DFT results

Q: What does r2SCAN give for Sc3Re2Si4 (C2/c)?
A: The 44 component of the elastic stiffness tensor in Voigt notation is 120 GPa, the 55 component of the elastic stiffness tensor in Voigt notation is 68.3 GPa, the 66 component of the elastic stiffness tensor in Voigt notation is 77.5 GPa, the 15 component of the elastic stiffness tensor in Voigt notation is 21.1 GPa, the 25 component of the elastic stiffness tensor in Voigt notation is 1.4 GPa and the 35 component of the elastic stiffness tensor in Voigt notation is 6.3 GPa.

Task: estimate the Boltzmann equation in r2SCAN+U result for Cu2PtO3 (Cccm) (temperature: 300).
Answer: mean relative phonon linewidth at 300 K (BTE, r2SCAN+U) 0.59 % and off-diagonal share of the phonon thermal conductivity at 300 K in an r2SCAN+U BTE calculation 0.66 %

Q: What does LDA give for Hf2Zr2P (P-3m1)?
A: The enthalpy of formation is -0.46 eV/atom.

Q: What does r2SCAN+rVV10 with HSE06 band edges give for the H_i defect in Sr5P8 (C2/m) (growth conditions giving the lowest defect formation energy)?
A: The defect formation enthalpy with the Fermi energy at midgap is 1.05 eV.

Task: estimate the r2SCAN result for ZnGaON (Pmc21).
Answer: NN Ga–N separation 1.89 Å, NN Ga–O separation 1.96 Å and NN Zn–N separation 1.96 Å

Q: What does HSE06 give for KTlV2Br8 (R-3)?
A: The calculated lowest direct bandgap is 3.30 eV and the calculated Eg^SOC is 3.29 eV.

Q: What does r2SCAN give for TaW2Mo5 (I4/mmm)?
A: The enthalpy of formation is -0.07 eV/atom.

Task: estimate the r2SCAN result for ScMgRhGa (F-43m).
Answer: compression modulus 105 GPa

Q: What does PBEsol give for GeTiO3 (P4mm) (under 4 GPa)?
A: The calculated minimum vertical band gap is 2.490 eV.

Q: What does PET-OMat-S (machine-learned potential) give for PbGe3 (P-4m2)?
A: The elastic stiffness coefficient c44 is 31.46 GPa, the Poisson's ratio (Hill) is 0.284, the isotropic aggregate VP is 3.538 km s⁻¹, the polycrystalline transverse sound velocity is 1.943 km s⁻¹ and the Debye characteristic temperature from elastic data is 211.0 K.

Q: What does r2SCAN give for TaCoGe (F-43m)?
A: The highest polar longitudinal optical phonon frequency is 346 cm^-1.

Q: What does r2SCAN give for TiPt2Zn2 (C2/m)?
A: The enthalpy of formation is -0.68 eV/atom.

Q: What does r2SCAN give for a (10-11)-oriented surface of BaPd3Cu2 (P6/mmm) (Cu termination above Pd and, on the other side, BaPd2 termination above Cu)?
A: The surface energy averaged over both terminations is 1.34 J/m^2 and the isotropic part of the mean tensile surface stress is 1.0 N/m.

Q: What does r2SCAN+U give for Ba2FeNbO6 (P63/mmc) (temperature: 300 K)?
A: The phonon frequency below which 50% of the heat is carried for a grain size of 100 nm is 66 cm^-1 and the phonon frequency below which 90% of the heat is carried for a grain size of 100 nm is 238 cm^-1.

Q: What does HSE06 give for YCuSi (P-6m2)?
A: The calculated energy gap is 0.00 eV.

Task: estimate the r2SCAN result for hcp Tc (P63/mmc).
Answer: Vzz(Tc) -1.79 ×10²¹ V/m², asymmetry parameter of the electric field gradient at Tc 0.00, Tc quadrupolar coupling constant CQ (absolute value) 5.57 MHz and max. NQR freq. (Tc) 0.928 MHz
As measured, it has a quadrupole coupling of 5.716 MHz (for Tc, for ⁹⁹Tc, at 293 K, by nuclear magnetic resonance, on a polycrystal).

Q: What does r2SCAN give for Mg3W5Ag2 (Imma)?
A: The calculated density is 11.91 g/cm³, the energy relative to competing phases is 71 meV atom⁻¹, the E_coh is 5.09 eV/atom and the DOS at EF is 0.34 per eV per atom.

Q: What does r2SCAN+D3(BJ)-ATM give for Rb3YCl6 (R-3)?
A: The lowest optical-branch frequency at the BZ center (negative for an imaginary mode) is 46.82 cm^-1, the mean high-frequency relative permittivity is 2.385, the long-wavelength index of refraction (isotropic average) is 1.544 and the extraordinary minus ordinary refractive index is 0.004.

Q: What does r2SCAN give for Tl3HgCd2F9 (P-3m1)?
A: The hole effective mass in the ab plane is 1.1 m_e and the hole effective mass along [001] is 1.1 m_e.

Q: What does r2SCAN+U give for V3Mo(PO4)6 (P1)?
A: The 44 component of the elastic stiffness tensor in Voigt notation is 52.0 GPa, the 55 component of the elastic stiffness tensor in Voigt notation is 46.1 GPa, the 66 component of the elastic stiffness tensor in Voigt notation is 61.4 GPa, the 14 component of the elastic stiffness tensor in Voigt notation is 9.4 GPa, the 15 component of the elastic stiffness tensor in Voigt notation is -7.1 GPa and the 16 component of the elastic stiffness tensor in Voigt notation is 1.0 GPa.

Q: What does TM give for FrKLuAgCl6 (F-43m)?
A: The V/N is 28.9 Å^3/atom.

Task: estimate the r2SCAN result for Mg2Cu3Al8Ge2 (I4/mmm) (spin-orbit: if heavy).
Answer: r2SCAN resistivity of a square wire of width 8 nm at 300 K, including any spin-orbit correction 34.8 μΩ·cm

Q: What does rev-vdW-DF2 give for IrPdCuGa (F-43m) (ε_biax = +1% in the (001) plane) (remark: without LO-TO splitting)?
A: The highest phonon wavenumber at q = 0 (without LO–TO splitting) is 204 cm^-1.

Task: estimate the r2SCAN with HSE06 band edges result for O vacancy in CaTi2O5 (Pbam) (site 4f at 0 0.5 0.29, in the growth that favours it most) (remark: further charges may be stable).
Answer: defect formation energy at the valence band maximum (q = +2) -6.30 eV